{"formula": "MnAu₇In₂Sb₂", "sg": "I4/mmm", "xc": "r2SCAN meta-GGA", "Mn 3d projected DOS at the Fermi level (states/eV per Mn atom)": 0.25, "Au 5d projected DOS at the Fermi level (states/eV per Au atom)": 0.12, "In 5s projected DOS at the Fermi level (states/eV per In atom)": 0.077, "In 5p projected DOS at the Fermi level (states/eV per In atom)": 0.53, "Sb 5s projected DOS at the Fermi level (states/eV per Sb atom)": 0.037, "Sb 5p projected DOS at the Fermi level (states/eV per Sb atom)": 0.61}
{"formula": "LaIn₂GaI₆", "sg": "R3", "xc": "r2SCAN+rVV10", "⟨V_Bader⟩(La) [Å3]": 23.3, "⟨V_Bader⟩(In) [Å3]": 34.0, "⟨V_Bader⟩(Ga) [Å3]": 24.5, "⟨V_Bader⟩(I) [Å3]": 52.7}
{"formula": "La4ZrAs5", "sg": "I4", "xc": "r2SCAN+rVV10", "cell volume per atom [Å^3/atom]": 27.2}
{"formula": "Ru₃Si", "sg": "P4/mmm", "xc": "r2SCAN meta-GGA", "zz component of the Si electric-field-gradient tensor in its principal axis system [×10²¹ V/m²]": -1.76, "EFG asymmetry parameter η at the Si site": 0.00}
{"formula": "LaIBr2", "sg": "Cmcm", "xc": "r2SCAN with spin–orbit coupling", "spin-splitting energy ΔE (VB) [meV]": 0.00, "coefficient α of the SOC-induced valence-band spin splitting [eV Å]": 0.00, "SOC-induced conduction-band spin splitting [meV]": 0.00, "conduction-band spin-splitting constant α [eV Å]": 0.00}
{"formula": "AgAlO₂", "sg": "P6₃/mmc", "case": "-0.75% biaxial strain parallel to (112̄0)", "xc": "GAM", "lowest ω_opt(Γ) (< 0 if imaginary) [cm^-1]": 45.57, "ε∞ (isotropic average)": 5.234, "orientationally averaged refractive index in the long-wavelength limit": 2.288}
{"formula": "Be₄As₂Te", "sg": "P4₂/nmc", "xc": "r2SCAN+rVV10", "theoretical VBM–CBM gap [eV]": 0.96}
{"formula": "Ba₂YTaS₆", "sg": "R3̄m", "xc": "HSE06 hybrid DFT", "theoretical minimum direct band gap [eV]": 1.11, "theoretical Eg^SOC [eV]": 1.10, "theoretical lowest direct bandgap including spin-orbit interaction [eV]": 1.10}
{"formula": "melt-quenched amorphous Al-Hf-La-Zr-O-N (cation ratio Al:Hf:La:Zr = 44:28:22:6, N/(N+O) = 0.43)", "xc": "r2SCAN+rVV10", "remark": "a learned potential made the glass", "mass density (ρ) [g/cm3]": 6.078, "elastic modulus [GPa]": 129.138, "average cation coordination number": 5.165, "average bond length d_avg [Å]": 2.143, "formation energy per atom [eV/atom]": -2.608}
{"formula": "beta-Ag₂CdI₄", "sg": "I4̄2m", "xc": "r2SCAN+rVV10", "bulk elastic modulus [GPa]": 18}
{"formula": "CsRa2Nb3O10", "sg": "P4/mmm", "xc": "r2SCAN meta-GGA", "calculated density [g/cm3]": 6.60, "energy relative to the most stable decomposition products [meV atom⁻¹]": 9, "cohesive energy [eV/atom]": 6.19}
{"formula": "melt-quenched amorphous SiAlTiOx (Si:Al:Ti = 82:11:7)", "xc": "a learned potential", "mass density (ρ) [g/cm3]": 2.249, "total atom concentration [atoms/nm³]": 65.957, "average cation coordination number": 4.021}
{"formula": "TeO₂", "sg": "Ima2", "xc": "r2SCAN meta-GGA", "DOS effective mass md* of the conduction band [m₀]": 2.4, "effective density of states for electrons at room temperature [cm^-3]": 9.4e+19, "splitting between the lowest and second-lowest conduction bands [eV]": 0.00, "mh* [m₀]": 2.2, "density of states effective mass of holes [m₀]": 7.4, "effective density of states in the valence band at room temperature [cm^-3]": 5e+20}
{"formula": "BaRhIrGa2", "sg": "I-4m2", "xc": "r2SCAN meta-GGA", "zz component of the Ba electric-field-gradient tensor in its principal axis system [×10²¹ V/m²]": -16.0, "EFG asymmetry parameter η at the Ba site": 0.00, "modulus of the barium nuclear quadrupole coupling e²Qq/h [MHz]": 91.3, "Ba NQR frequency ν_NQR (highest line) [MHz]": 45.6, "zz component of the Rh electric-field-gradient tensor in its principal axis system [×10²¹ V/m²]": 7.15, "EFG asymmetry parameter η at the Rh site": 0.00}
{"formula": "KCrVCl₆", "sg": "P3̄1c", "xc": "r2SCAN+U+rVV10 shifted to the HSE06 gap", "long-wavelength refractive index": 1.84, "high-frequency dielectric constant ε∞": 3.37, "refractive index n (λ = 589 nm)": 2.61, "Δn (long-wavelength limit)": 0.113, "birefringence at 589 nm": 1.195, "optical absorption edge at 1 μm⁻¹ (direct transitions only) [eV]": 2.00}
{"formula": "MgSO₃", "sg": "R3̄", "xc": "r2SCAN meta-GGA", "hole effective mass in the ab plane [m₀]": 6.9, "effective mass of holes in the c direction [m₀]": 4.3}
{"formula": "RuIr₅Ga₆", "sg": "Immm", "xc": "r2SCAN meta-GGA", "remark": "metallic, and in good metals electrons carry most of the heat", "bulk modulus divided by modulus of rigidity": 2.56, "longitudinal wave speed cL [km/s]": 5.00, "transverse speed of sound [km/s]": 2.53, "average elastic wave velocity vm [km/s]": 2.84, "θD [K]": 353, "κL,min [W/m-K]": 0.98}
{"formula": "LaInSn2Br8", "sg": "P2/m", "xc": "r2SCAN+rVV10", "energy above hull (E_hull) [meV atom⁻¹]": 92, "cohesive energy [eV/atom]": 3.36, "calculated density [g/cm3]": 4.30, "E_form (SOC) [eV/atom]": -1.210}
{"formula": "Ce2UN4", "sg": "Pbam", "xc": "r2SCAN meta-GGA", "Ce 5d projected DOS at the Fermi level (states/eV per Ce atom)": 0.12, "Ce 4f projected DOS at the Fermi level (states/eV per Ce atom)": 1.79, "U 6d projected DOS at the Fermi level (states/eV per U atom)": 0.031, "U 5f projected DOS at the Fermi level (states/eV per U atom)": 1.84, "N 2p projected DOS at the Fermi level (states/eV per N atom)": 0.022}
{"formula": "K3Na2TcO6", "sg": "C2/m", "xc": "r2SCAN shifted to the HSE06 gap", "index of refraction for b-polarized light (589 nm)": 2.31, "n(589 nm) at 5° from c": 2.32, "RI at 589 nm (almost normal to the bc plane)": 2.33}
{"formula": "Rb₂AuAs", "sg": "Cmcm", "xc": "r2SCAN meta-GGA", "r2SCAN gap without SOC [eV]": 1.23}
{"formula": "α-MoB(001) slab", "case": "terminated by B over Mo", "xc": "r2SCAN meta-GGA", "surface energy γ [J/m^2]": 2.90}
{"formula": "YNi₂ (110)/copper zinc germanium selenide (101)", "xc": "r2SCAN+rVV10", "remark": "this method failed a lab check: work of separation", "work of separation [J/m^2]": 2.96}
{"formula": "Ag₈GeS₆", "sg": "Pna2₁", "xc": "r2SCAN meta-GGA", "E_f [eV/atom]": -0.23, "experiment": "formation enthalpy = -288 kJ/mol, or -0.199 eV per atom (at 298 K, by electromotive force measurements)"}
{"formula": "Li3VO4·6H2O", "sg": "R3", "case": "holes", "xc": "HSE06 with spin–orbit coupling", "remark": "The holes are so heavy that they may hop rather than move in bands, which the calculation assumes", "peak thermoelectric power factor per relaxation time at room temperature [×10¹⁰ W/(m K² s)]": 5.3, "peak thermoelectric power factor per relaxation time at 600 K [×10¹⁰ W/(m K² s)]": 4.6, "peak thermoelectric power factor per relaxation time at 900 K [×10¹⁰ W/(m K² s)]": 3.6}
{"formula": "Tl₃MgHg₂F₉", "sg": "P3̄m1", "xc": "r2SCAN meta-GGA", "me* [m₀]": 2.20}
{"formula": "SrLa₂Se₄", "sg": "I4̄2d", "case": "holes", "xc": "r2SCAN with spin–orbit coupling", "peak thermoelectric power factor per relaxation time at room temperature [×10¹⁰ W/(m K² s)]": 11, "peak thermoelectric power factor per relaxation time at 600 K [×10¹⁰ W/(m K² s)]": 27, "peak thermoelectric power factor per relaxation time at 900 K [×10¹⁰ W/(m K² s)]": 37}
{"formula": "Ni₂B", "sg": "I4/mcm", "xc": "LAK", "unit cell dimension a [Å]": 4.989, "lattice constant c [Å]": 4.274, "experiment": "a = 4.99 Å"}
{"formula": "ScMg2Zr", "sg": "P4/mmm", "xc": "r2SCAN meta-GGA", "magnetic moment per atom [μB per atom]": 0.06}
{"formula": "C₁₄H₁₀Cl₂N₂", "sg": "P2₁/c", "xc": "r2SCAN+rVV10", "energy above hull (E_hull) [meV atom⁻¹]": 355, "cohesive energy [eV/atom]": 5.10, "calculated density [g/cm3]": 1.57}
{"formula": "Cs₃Ag₃As₂", "sg": "R3̄m", "xc": "HSE06 with spin-orbit coupling", "difference between the direct and fundamental band gaps (HSE06+SOC) [eV]": 0.10, "spin–orbit lowering of the HSE06 gap Eg [eV]": 0.01}
{"formula": "BaNiGe", "sg": "Pnma", "case": "S interstitial (Sᵢ)", "xc": "r2SCAN meta-GGA", "Eb of one added S atom [eV]": 1.45, "relaxation volume of one S interstitial [Å3]": 25.9, "change in the cell's net magnetic moment due to a single sulfur interstitial [μ_B]": 0.00}